DFT results

With r2SCAN+U, we obtain for monoclinic CrAl2Li3O6 in C2/m a formation energy relative to the convex hull of 6 meV atom⁻¹ and a mass density of 3.73 g/cm^3.
With r2SCAN meta-GGA, we obtain for monoclinic LaCa2NaO4 in P2/m a principal component of the electric field gradient at the sodium site of -0.49 ×10²¹ V/m², an EFG asymmetry parameter η at the Na site of 0.12, a Na NQCC (absolute value) of 1.23 MHz, a frequency of the uppermost Na NQR line of 0.616 MHz, a principal component of the electric field gradient at the lanthanum site of -12.9 ×10²¹ V/m² and an EFG asymmetry parameter η at the La site of 0.00.
Calculations on SnTc(PO4)2 in C2/m with r2SCAN meta-GGA yield an electron DOS effective mass of 4.2 m₀, a 300 K effective density of conduction-band states NC of 2.2e+20 cm^-3, a CB1–CB2 separation within the CBM spin channel of 0.23 eV, a mh* of 5.3 m₀, a density of states effective mass of holes of 5.7 m₀ and a VB effective density of states at 300 K of 3.4e+20 cm^-3.
With r2SCAN+rVV10, we obtain for I-42d CdSnP2(101) on I-42d AgGaSe2(101) a work of separation W_sep of 0.91 J/m² and a minimum film–substrate interatomic distance of 2.45 Å.
Calculations on holes in monoclinic yttrium polyphosphate in Cc with r2SCAN + SOC (remark: The holes are so heavy that they may hop rather than move in bands, which the calculation assumes) yield a maximum S²σ/τ at 300 K of 7.2 ×10¹⁰ W/(m K² s), a maximum S²σ/τ at 600 K of 7.1 ×10¹⁰ W/(m K² s) and a maximum S²σ/τ at 900 K of 6.5 ×10¹⁰ W/(m K² s).
In the lab, KNdW2O8 (C2/c) shows a refractive index of 1.857 (at 589 nm). Calculations on monoclinic potassium neodymium double tungstate in C2/m with HSE06 hybrid DFT yield a high-frequency dielectric constant ε∞ of 3.67, a refraction index of 1.92, a n_max − n_min of 0.061, an optical reflectivity at photon energies below Eg of 0.099 and a high-frequency polarizability α∞ of 18.8 Å³ per formula unit.
Calculations on monoclinic MnTlLiCl4 in P21/m with r2SCAN+U+rVV10 shifted to the HSE06 gap yield a refractive index in the long-wavelength limit of 1.88, a high-frequency dielectric constant ε∞ of 3.54, an index of refraction n for 589 nm light of 1.92, a double refraction at long wavelengths of 0.063, a birefringence at 589 nm of 0.069 and an Abbe number (νd) of 30.
Calculations on V_Ca in orthorhombic BiAgCa2S4 in Fmm2 (Δμ at the growth limit of lowest defect ΔHf) with r2SCAN with HSE06 band edges (remark: further charges may be stable) yield a formation energy in the +2 charge state with the Fermi level at the valence band maximum of 1.89 eV, a formation energy in the -1 charge state with the Fermi level at the valence band maximum of 1.21 eV and a formation energy in the -2 charge state with the Fermi level at the valence band maximum of 1.49 eV.
Calculations on orthorhombic CaCs2ClI3 in Immm with r2SCAN-L yield an average electron effective mass of 0.61 m₀.
Experimentally, MnSb2O6 (P321) has a band gap of 1.78 eV (nanostructure, photoacoustic spectroscopy). Calculations on trigonal manganese(II) antimonate in P-31m with GW (G0W0 from r2SCAN) yield a theoretical electronic band gap of 3.26 eV.
Calculations on orthorhombic GaIr5Sc6 in Immm with r2SCAN meta-GGA yield a modulus of elasticity in shear of 74.2 GPa, a Young's modulus of 193 GPa, a lateral contraction ratio ν of 0.30, a mass density of 10.7 g/cm^3, a modulus of hydrostatic compression of 161 GPa and a universal anisotropy of 0.22.
With PBEsol+DMFT, we obtain for hexagonal SnNiMn in P63/mmc a largest persistent d-electron local moment in the paramagnet of 3.410 μB and a largest equal-time local magnetic moment of any d shell of 3.577 μB.